Simulation summary

Formula  Space group  measured  Functional  Volume [Å³ per atom]
monoclinic Li2CrF6  P2_1/c  volume = 10.38 Å³/atom (diffraction)  r2SCAN+U  10.2